Computed values

## La4Ir2S in No. 12
r²SCAN results
permittivity at 633 nm (ε1): 3.7
permittivity at 633 nm (ε2): 6.8

## CuZn2AlS4 in No. 31, Ni_Cu
the study of a defect (r2SCAN, along one configuration coordinate) results
room-temperature width of the acceptor's emission band: 0.27 eV
defect's Huang-Rhys factor: 5.5

## hashemite (BaCrO4)
r²SCAN results
formation energy: -2.59 eV/atom
measured: formation enthalpy -1428 kJ/mol (298 K)

## VPdNi2Ge2 in No. 99, under 15 GPa
GGA-PBEsol results
density of states within about 0.2 eV of the Fermi level: 0.852 states/eV per atom

## CsCuNpS3 in No. 63
r2SCAN+rVV10 results
net magnetic moment: 0.50 μB/atom

## RhCo6Pt in P4/mmm
GGA-PBEsol results
density of states within about 0.2 eV of the Fermi level: 1.291 states/eV per atom
spin polarisation near the Fermi level: -50.68 %
largest spin moment on one atom: 1.779 μB

## MnGa in No. 139
r²SCAN results
largest spin moment within a sphere: 3.66 μB

## Sc6ZrS8 in No. 225
r²SCAN results
bulk modulus: 95 GPa

## Ba2Mg3GaSn4 in No. 115
r²SCAN results
colour CIELAB (L*): 78
colour CIELAB (a*): 0.00
colour CIELAB (b*): -3
colour CIELAB (C*): 3

## Sr3MgNb2O9 in No. 164
r²SCAN results
field gradient Vzz (Mg): -0.126 ×10²¹ V/m²
field gradient's asymmetry (Mg): 0.00
quadrupole coupling size (Mg): 0.607 MHz
highest NQR line (Mg): 0.182 MHz
field gradient Vzz (Nb): 1.06 ×10²¹ V/m²
field gradient's asymmetry (Nb): 0.00

## Fe4B3 in No. 15
r²SCAN results
volume: 8.7 Å³/atom

## RuRhGaSi in No. 216
r²SCAN results
unscreened plasma energy of free electrons: 4.14 eV
lowest plasmon: 20.04 eV
sunlight absorbed by an opaque piece: 47 %
daylight through a 10 nm film: 27 %
mean interband ε2 from 800 to 2500 nm: 25

## KNaZnP2O7 in No. 14
r²SCAN results
electrons per atom (filled shells, O 2p): 5.1
band centre from the valence band top (filled shells, O 2p): -2.71 eV

## Ba4SnP in No. 123
r²SCAN results
interband ε2 (3 eV): 10
interband ε2 (5 eV): 5.2

## Ba2Cu6As3 in No. 189
r²SCAN results
wavelength (dip in reflectance): 540 nm
reflectance (dip in reflectance): 37 %

## Ti2Co2PdAl5 in P4/mbm
r²SCAN results
absorption of a small sphere in water (400 to 700 nm): 15 μm²/μm³
absorption of a small sphere in water (700 to 1350 nm): 4.0 μm²/μm³

## AsS2 in P-1
r2SCAN+rVV10 shifted to the HSE06 gap results
refractive index at 589 nm (at 31° from b): 2.67
refractive index at 589 nm (at 9° from c): 3.36
refractive index at 589 nm (nearly perpendicular to the bc plane): 3.49

## SO2 in P212121
vdW-DF-C09 results
remark: without LO-TO splitting
highest zone-center phonon frequency: 1202 cm-1
measured: SO2 (Aea2): highest zone-centre phonon 1322 cm⁻¹ (infrared absorption)

## Sr2Ag4InSn3 in P-4m2
r²SCAN results
nearest neighbours (Ag–Sn): 2.71 Å
nearest neighbours (Ag–In): 2.84 Å
nearest neighbours (Sr–Sn): 3.53 Å

## W2CrSi2C5 in No. 156, using the W2HfSi2C5 cell parameters
BLYP results
net magnetic moment: 0.00 μB/atom

## KNaTiF6 in No. 149
GGA-PBEsol results
static dielectric constant: 5.8

## SrZn2N2 in No. 164
r2SCANh results
volume: 13.3 Å³/atom

## Rb2PdTeSe in Imm2
DFT-LDA results
lowest optical phonon at the zone centre (negative if imaginary): 46.30 cm⁻¹

## (001)-oriented HfNb2Ge surface in No. 63, 8.1 Å slab
r2SCAN+SOC results
remark: doubtful: it includes the strain energy of another functional's geometry
surface energy: 2.31 J/m2